Q: What does PBEsol+DMFT give for D019 Fe3Ga?
A: The linear specific heat coefficient γ is 82.48 mJ/(mol K²).

Task: estimate the r2SCAN+rVV10, harmonic result for Li2BeSiO4 in Pc (element: Li).
Answer: high-to-low edge ratio of the lowest-lying vibrational band gap at the r2SCAN level (1 if no gap opens) 1.1, zero-point vibrational energy (ZPVE) from the r2SCAN meta-GGA 98.9 meV per atom, vibrational entropy S_vib at 298 K (r2SCAN) 85.6 J/(mol K), r2SCAN Li-projected mean phonon frequency ⟨ω⟩ 442 1/cm, Li-sublattice mean force constant at the r2SCAN level 85 N/m and 1D u_rms(Li) at 0 K (r2SCAN) 0.0776 Å

Q: What does PBEsol+DMFT give for Ta6WCo5 in Immm (remark: not the ground state)?
A: The linear specific heat coefficient γ is 77.76 mJ/(mol K²).

Q: What does r²SCAN give for amorphous Fe73B17Cr10 (remark: a learned potential made the glass)?
A: The vibrational entropy at 300 K is 3.09 k_B per atom and the zero-point energy is 46.4 meV per atom.

Task: estimate the GGA-PBEsol result for Sr2AuSb in Fm-3m.
Answer: softest optical mode frequency at q = 0 (negative if unstable) 44.10 1/cm, average linear thermal expansion coefficient at 300 K 19.34 ×10⁻⁶ K⁻¹, Grüneisen parameter at 300 K 1.789, heat capacity C_p at 300 K 101.24 J/(mol K) and entropy at 298.15 K 203.12 J/(mol K)

Q: What does r2SCAN+rVV10 give for CsRbAuSb in P21/m?
A: The C_V,m at 50 K is 70.8 J/(mol K), the C_V,m at 100 K is 89.6 J/(mol K), the C_V,m at 200 K is 96.8 J/(mol K), the C_V,m at 298 K is 98.4 J/(mol K), the C_V,m at 600 K is 99.6 J/(mol K) and the C_V,m at 1000 K is 99.6 J/(mol K).

Q: What does PBEsol+DMFT give for TiHfCN in R3m?
A: The linear specific heat coefficient γ is 3.164 mJ/(mol K²).

Task: estimate the r²SCAN result for Sc2TiAlN in P4/mmm.
Answer: energy above the hull (EAH) 52 meV per atom, cohesive energy per atom 5.33 eV/atom, electronic density of states at the Fermi level N(E_F) 0.50 per eV per atom, bare electronic specific heat coefficient γ 5.90 mJ/(mol K²) and ρ 3.71 g cm⁻³

Q: What does r²SCAN give for Y2HfCo in Pnma?
A: The energy above the hull (EAH) is 208 meV per atom, the cohesive energy per atom is 4.83 eV/atom, the electronic density of states at the Fermi level N(E_F) is 1.06 per eV per atom, the bare electronic specific heat coefficient γ is 9.96 mJ/(mol K²), the ρ is 7.30 g cm⁻³ and the energy of formation including the spin-orbit interaction is -0.002 eV/atom.

Q: What does r²SCAN give for CaFeSi3 in I4mm?
A: The energy above the hull (EAH) is 176 meV per atom, the cohesive energy per atom is 4.39 eV/atom, the electronic density of states at the Fermi level N(E_F) is 0.50 per eV per atom, the bare electronic specific heat coefficient γ is 5.85 mJ/(mol K²) and the ρ is 3.74 g cm⁻³.

Q: What does r²SCAN give for NaYP2O7 in P2_1?
A: The C_V,m at 50 K is 35 J/(mol K), the C_V,m at 100 K is 86 J/(mol K), the C_V,m at 200 K is 146 J/(mol K), the C_V,m at 298 K is 184 J/(mol K), the C_V,m at 600 K is 238 J/(mol K) and the C_V,m at 1000 K is 260 J/(mol K).

Q: What does PBEsol+DMFT give for RuPtP in F-43m?
A: The linear specific heat coefficient γ is 2.568 mJ/(mol K²).

Task: estimate the r²SCAN result for V5Rh6Ge in Immm.
Answer: energy above the hull (EAH) 0.0 meV per atom, cohesive energy per atom 5.48 eV/atom, electronic density of states at the Fermi level N(E_F) 0.34 per eV per atom, bare electronic specific heat coefficient γ 9.6 mJ/(mol K²) and ρ 9.61 g cm⁻³

Task: estimate the r²SCAN result for NbO2 in C2.
Answer: phonon entropy at 50 K 3.9 J/(mol K), phonon entropy at 100 K 13.5 J/(mol K), phonon entropy at 200 K 36.9 J/(mol K), phonon entropy at 298 K 57.6 J/(mol K), phonon entropy at 600 K 102.3 J/(mol K) and phonon entropy at 1000 K 138.9 J/(mol K)
In the lab, NbO2 (I41/a) shows a standard entropy of 54.51 J/(mol K) (298.15 K, evaluated compilation).

Task: estimate the r²SCAN result for Gd2Ir2O7 in Fd-3m.
Answer: energy above the hull (EAH) 0.0 meV per atom, cohesive energy per atom 6.07 eV/atom, electronic density of states at the Fermi level N(E_F) 0.26 per eV per atom, bare electronic specific heat coefficient γ 6.7 mJ/(mol K²), ρ 10.01 g cm⁻³ and energy of formation including the spin-orbit interaction -2.261 eV/atom

Q: What does r²SCAN give for Cu2ZrTeSeS in C2/m?
A: The phonon entropy at 50 K is 26.4 J/(mol K), the phonon entropy at 100 K is 78.0 J/(mol K), the phonon entropy at 200 K is 159.6 J/(mol K), the phonon entropy at 298 K is 214.2 J/(mol K), the phonon entropy at 600 K is 315.6 J/(mol K) and the phonon entropy at 1000 K is 391.2 J/(mol K).

Task: estimate the PBEsol+DMFT result for YFeGa5 in P4/mmm.
Answer: linear specific heat coefficient γ 9.282 mJ/(mol K²)

Task: estimate the PET-MAD, harmonic, at constant volume, on a structure that the potential relaxed and DFT didn't result for NbWS5 in Pm.
Answer: harmonic heat capacity at 298 K by a learned potential 151.2 J/(mol K)

Task: estimate the PBEsol+DMFT result for KTiS2 in R-3m.
Answer: linear specific heat coefficient γ 13.820 mJ/(mol K²)

Q: What does PBEsol+DMFT give for FeP2 in I4/mcm?
A: The linear specific heat coefficient γ is 3.936 mJ/(mol K²).

Q: What does r²SCAN give for TiTa2Mo6 in P-31m?
A: The energy above the hull (EAH) is 60 meV per atom, the cohesive energy per atom is 6.16 eV/atom, the electronic density of states at the Fermi level N(E_F) is 0.64 per eV per atom, the bare electronic specific heat coefficient γ is 13.68 mJ/(mol K²), the ρ is 11.28 g cm⁻³ and the energy of formation including the spin-orbit interaction is -0.118 eV/atom.

Q: What does r2SCAN, harmonic, at constant volume give for Hf2CSb in P6_3/mmc?
A: The isochoric heat capacity at 298 K from r2SCAN harmonic lattice dynamics is 87.2 J/(mol K).

Q: What does r²SCAN give for Pt4Sn5 in P63/mmc?
A: The energy above the hull (EAH) is 16 meV per atom, the cohesive energy per atom is 4.87 eV/atom, the electronic density of states at the Fermi level N(E_F) is 0.31 per eV per atom, the bare electronic specific heat coefficient γ is 6.57 mJ/(mol K²), the ρ is 12.04 g cm⁻³ and the energy of formation including the spin-orbit interaction is -0.508 eV/atom.

Q: What does r2SCAN, harmonic, at constant volume give for NiMn5N5 in C2/m?
A: The isochoric heat capacity at 298 K from r2SCAN harmonic lattice dynamics is 221 J/(mol K).

Task: estimate the r²SCAN result for LiMgPtAl in F-43m.
Answer: energy above the hull (EAH) 0.0 meV per atom, cohesive energy per atom 3.92 eV/atom, electronic density of states at the Fermi level N(E_F) 0.31 per eV per atom, bare electronic specific heat coefficient γ 2.92 mJ/(mol K²), ρ 7.07 g cm⁻³ and energy of formation including the spin-orbit interaction -0.766 eV/atom

Task: estimate the PBEsol+DMFT result for Ni5AuSn6 in R-3.
Answer: linear specific heat coefficient γ 14.08 mJ/(mol K²)

Q: What does r²SCAN give for TiRhAs in F-43m?
A: The phonon entropy at 50 K is 4.8 J/(mol K), the phonon entropy at 100 K is 21.9 J/(mol K), the phonon entropy at 200 K is 57.9 J/(mol K), the phonon entropy at 298 K is 84.3 J/(mol K), the phonon entropy at 600 K is 134.1 J/(mol K) and the phonon entropy at 1000 K is 171.9 J/(mol K).

Task: estimate the PBEsol+DMFT result for Pd3S2 in R32.
Answer: linear specific heat coefficient γ 4.770 mJ/(mol K²)

Task: estimate the r²SCAN result for GaAlSn in P2_1/m.
Answer: energy above the hull (EAH) 157 meV per atom, cohesive energy per atom 3.07 eV/atom, electronic density of states at the Fermi level N(E_F) 0.40 per eV per atom, bare electronic specific heat coefficient γ 2.85 mJ/(mol K²), ρ 5.66 g cm⁻³ and energy of formation including the spin-orbit interaction 0.157 eV/atom

Task: estimate the r2SCAN, harmonic, at constant volume result for antifluorite Rh2As.
Answer: isochoric heat capacity at 298 K from r2SCAN harmonic lattice dynamics 69.6 J/(mol K)

Q: What does r2SCAN+U give for Ca3Cr2Si3O12 garnet?
A: The phonon entropy at 50 K is 6 J/(mol K), the phonon entropy at 100 K is 42 J/(mol K), the phonon entropy at 200 K is 160 J/(mol K), the phonon entropy at 298 K is 278 J/(mol K), the phonon entropy at 600 K is 556 J/(mol K) and the phonon entropy at 1000 K is 792 J/(mol K).
As measured, it has a standard entropy of 320.8 J/(mol K) (298.15 K, heat capacity measured from 2 to 400 K).

Q: What does r²SCAN give for Hf3TiP4 in P3m1?
A: The energy above the hull (EAH) is 5 meV per atom, the cohesive energy per atom is 6.07 eV/atom, the electronic density of states at the Fermi level N(E_F) is 0.30 per eV per atom, the bare electronic specific heat coefficient γ is 5.76 mJ/(mol K²), the ρ is 8.45 g cm⁻³ and the energy of formation including the spin-orbit interaction is -1.400 eV/atom.